Calculated properties

Zr5O2N (C2/c) was studied in DFT (r2SCAN), where its average volume per atom equals 15.0 Å3/atom.
Experiment gives BaMoO4 (I41/a) a volume of 16.67 Å³/atom (298 K, diffraction). Within hybrid DFT (HSE06), scheelite-type BaMoO4 (I41/a) is found to have an average volume per atom of 16.9 Å3/atom.
Within r2SCAN+rVV10, NbNiSe5 (Cmcm) is found to have an average volume per atom of 21.3 Å3/atom.
Y3Au2Zn2Si4 (Immm) was studied in DFT (r2SCAN), where its average volume per atom equals 19.0 Å3/atom.